DFT results

When ordered MgTe0.5Se0.5 [P63/mmc, hexagonal] is calculated with DD-RSH-CAM with spin-orbit coupling, the computed band gap is 1.5 eV.
We ran HSE on FrPrSe4 [P4/nbm, tetragonal] (remark: 4f levels left out) and found that its computed band gap is 1.4 eV.
We ran HSE on ZnBe2F6 [C2/c, monoclinic] and found that its computed band gap is 8.5 eV.
We ran HSE on K3Pu2Cl8 [Cmmm, orthorhombic] and found that its computed band gap is 0.0 eV.
When Mg5Mn2Se3Te4 [R3m, rhombohedral] is calculated with HSE, the computed band gap is 1.7 eV.
We ran HSE on Na2MnGeS4 [I-4, tetragonal] and found that its computed band gap is 3.2 eV.
When dilithium hexafluorozirconate (Li2ZrF6) [P-31m, trigonal] is calculated with HSE, the computed band gap is 9.0 eV.
When SrSb2O6 (P-31m) is measured, the band gap is 5.0 eV (powder, optical). When PbSb2O6-type strontium metaantimonate [P-31m, trigonal] is calculated with HSE, the computed band gap is 4.8 eV.
Experimentally, SiO2 (phase not stated) has a band gap of 9.0 eV (indirect). When beta-cristobalite silicon(IV) oxide [I-42d, tetragonal] is calculated with GW (G0W0@PBEsol), the computed band gap is 8.9 eV.
When CsNa2BiBr6 [R3] (+2.4% biaxial strain in the (0001) plane) is calculated with HSE, the computed band gap is 4.4 eV.
When C6Cl10 [P21/c] is calculated with r2SCAN+rVV10, the computed band gap is 3.2 eV.
We ran HSE on ordered Hf0.5Zr0.5O2 [Cmmm, orthorhombic] (+2.25% shear strain between [100] and [001]) and found that its computed band gap is 5.3 eV.
When orthorhombic gadolinium scandium oxide (on the r2SCAN structure) is calculated with CAM-B3LYP, the computed band gap is 9.4 eV.
We ran DD-RSH-CAM on AlB4N5 [I-4, tetragonal] and found that its computed band gap is 6.1 eV.
When NiRuIr4 [Pmmm, orthorhombic] is calculated with HSE, the computed band gap is 0.0 eV.
Experiment gives unstrained SiP (Cmc21) a band gap of 1.71 eV. When silicon monophosphide (SiP) [P-3m1, trigonal] (+1% biaxial strain in the (0001) plane, other dimensions held) is calculated with HSE06+D3(BJ), the computed band gap is 1.1 eV.
When CsHgCl3 [P32, trigonal] is calculated with HSE, the computed band gap is 2.2 eV.
When SrLaFeTcO6 [P4/mmm, tetragonal] is calculated with r2SCAN+U, the computed band gap is 1.5 eV.
When NaPu4Br10 [I4/m] is calculated with HSE, the computed band gap is 0.0 eV.
When unstrained CrB2 (P6/mmm) is measured, the band gap is 0 eV (a metal, no gap). When AlB2-type chromium diboride (+2% biaxial strain in the (0001) plane) is calculated with LDA, the computed band gap is 0.0 eV.
We ran LDA on ordered Hf0.5Zr0.5STe [P-3m1, trigonal] (+0.5% biaxial strain in the (0001) plane) and found that its computed band gap is 0.0 eV.
When LiInGa4Se8 [P-42m, tetragonal] is calculated with r²SCAN, the computed band gap is 1.2 eV.
When TiVAl [P63/mmc] is calculated with r²SCAN, the computed band gap is 0.0 eV.
When Pb2TiO4 [P4/nmm, tetragonal] is calculated with HSE, the computed band gap is 0.0 eV.
We ran DSH on BaZnOTe [Cmcm, orthorhombic] and found that its computed band gap is 2.9 eV.
We ran HSE on CsMnUS3 [Cmcm, orthorhombic] and found that its computed band gap is 0.0 eV.
We ran HSE on ordered Ba0.2Sr0.8O [R-3m, rhombohedral] and found that its computed band gap is 4.4 eV.
When Fr2USe3 [Cmcm] is calculated with HSE, the computed band gap is 2.5 eV.
When unstrained V3Pt (A15, Pm-3n) is measured, the band gap is 0 eV (a metal, no gap). We ran GGA-PBEsol on A15 V3Pt (+2.4% biaxial strain in the (001) plane) and found that its computed band gap is 0.0 eV.
We ran HSE on Rb2In2As2O [C2/m] and found that its computed band gap is 1.6 eV.
When the (101) facet of Ag2Cu3 [P4/nmm, tetragonal] (11.3 Å film) is calculated with HSE, the computed band gap is 0.0 eV.
As measured, SnSeS (alloy, P-3m1) has a band gap of 1.59 eV (nanostructure, diffuse reflectance). We ran HSE on SnSeS [Pc, monoclinic] (2 + 2 superlattice) and found that its computed band gap is 2.7 eV.